Computed values

At the HSE06 level, K2ZnSe2 in Ibam shows a computed smallest direct band-gap energy Eg,dir of 3.30 eV and a computed band gap including spin-orbit coupling of 3.18 eV. As measured, K2ZnSe2 (Ibam) has a band gap of 3.4 eV (powder, diffuse reflectance).

According to r2SCAN+rVV10, IrBi2 in Pnnm has a maximum ρλ over the transport axes of 27.8 ×10⁻¹⁶ Ω m².

According to r2SCAN, Ca3Pr3Si4 in Amm2 has an average volume per atom of 27 Å³ per atom.

At the r2SCAN level, CrUSe3 in Pnma shows a Cr local moment of 3.26 μ_B and a U local moment of 2.40 μ_B.